Simulation summary

According to r2SCAN+rVV10, Hf$_{2}$TiS$_{6}$ [C2/m] has a theoretical min. direct gap of 0.727 eV.
According to r2SCAN, Pb$_{2}$TeSe [R$\bar{3}$m] has a theoretical band gap E$_{g}$ of 0.88 eV. Experimentally, PbSe0.5Te0.5 (alloy, Fm-3m) has a band gap of 0.3 eV (300 K, optical gap).
According to r2SCAN, the Ho$_{5}$Ge$_{3}$C(10$\bar{1}$1) surface [P6$_{3}$/mcm] (Ho termination above HoGe and, on the other side, C termination above Ho) has an average surface energy of 1.23 J/m^2 and a half the trace of the mean surface stress tensor (tensile positive) of 0.8 N/m.
According to r2SCAN, Co8Ni6Pd3Cu11 [P4/mmm] has a bulk modulus B of 191 GPa.
According to r2SCAN, BaSrMg2 [Cm] has a plasma energy of 3.27 eV, an rms electron group velocity at E$_{F}$ of 4.53 ×10⁵ m/s, a λ × ρ$_{0}$ of 22.5 ×10⁻¹⁶ Ω m², a ħω_p,min of 2.77 eV, a largest intraband plasma frequency of 3.72 eV and a ρ$_{0λ}$ along the best axis of 18.6 ×10⁻¹⁶ Ω m².
According to r2SCAN, S in place of N at the interface of TiN(111) on GaN(10-10) (3.03×10¹⁴ per cm²) (remark: a lone dopant may differ; an idealized interface; this method failed its lab check on Si and Ge) has a change in electron barrier height upon doping of -0.61 eV.
According to r2SCAN+rVV10, monoclinic BeP$_{2}$(11$\bar{1}$) grown on trigonal HfS$_{2}$(0001) has a work of separation of 0.30 J/m^2, a minimum distance across the interface d$_{min}$ of 2.24 Å and an interfacial dipole energy of -0.44 eV.
At the r2SCAN with HSE06 band edges level, interstitial hydrogen in rock salt MgS [Fm$\bar{3}$m] shows a no. of unpaired electrons for defect charge +1 of 0.00, a no. of unpaired electrons for defect charge 0 of 1 and a no. of unpaired electrons for defect charge -1 of 0.00.
At the r2SCAN+rVV10 level, (NH$_{4}$)$_{4}$Rh(NO$_{3}$)Cl$_{6}$ [R32] shows a H 1s PDOS per atom integrated over occupied states of 0.5, a hydrogen 1s band centre (filled states only, valence band top at zero) of -8.34 eV, a Cl 3p PDOS per atom integrated over occupied states of 5.5 and a chlorine 3p band centre (filled states only, valence band top at zero) of -2.28 eV.
According to r2SCAN+rVV10, PbZnInBr5 [C2/c] has a nearest-neighbour bond length d(Zn–Br) of 2.41 Å, a nearest-neighbour bond length d(Pb–Br) of 2.91 Å and a nearest-neighbour bond length d(In–Br) of 3.09 Å.
At the r2SCAN+rVV10 level, HfZrSe$_{3}$Te [P3m1] shows a lowest optical phonon frequency at Γ (imaginary shown as negative) of 22.68 cm-1.
At the r2SCAN+U, at the ground state's structure level, BaLuGaO$_{2}$S$_{2}$ [Pnma] shows an estimated energy separation from the Ce³⁺ 5d state to the conduction band minimum of 0.82 eV.
At the r2SCAN+rVV10 level, Ca$_{3}$SbAs [Pmmn] shows a shear modulus of 27.2 GPa, a Young's modulus of 67.5 GPa, a Poisson's ratio of 0.24, a crystal density of 3.55 g/cm³, a bulk modulus under hydrostatic loading of 42.4 GPa and a universal anisotropy of 0.26.
At the r2SCAN level, AlB$_{12}$C$_{2}$ [Cm] shows a nearest-neighbour bond length d(B–C) of 1.55 Å, a B–B nearest-neighbor distance of 1.72 Å and a nearest-neighbour bond length d(Al–C) of 1.90 Å.
According to r2SCAN, monoclinic caesium hydrogen sulphate has an elastic modulus c$_{46}$ of 3.4 GPa.
At the GAM level, WRu$_{3}$ [Imm2] ([001] axis strained uniaxially by -4.5%) shows a density of states within about 0.2 eV of the Fermi energy of 0.832 states/eV per atom and an avg. Fermi velocity v$_{F}$ of 4.403 10⁵ m/s.